When Te1 Tl1 (I4/mcm) is measured, the volume is 32.37 Å³/atom (diffraction). We ran r2SCAN+rVV10 on Te1 Tl1 (space group R3m) and found that its volume is 37.1 Å³ per atom.

We ran DFT (r2SCAN) on Y2HfWO8 (space group C2) and found that its volume is 12.4 Å³ per atom.

When F3 Sn1 (space group I4/mmm) is calculated with DFT (r2SCAN), the volume is 14.7 Å³ per atom.

We ran DFT-PBEsol on Al1 In1 N2 (space group R3m) and found that its volume is 12.9 Å³ per atom.